Electron affinity
- lutetium: 0.24 eV
- hafnium: 0.18 eV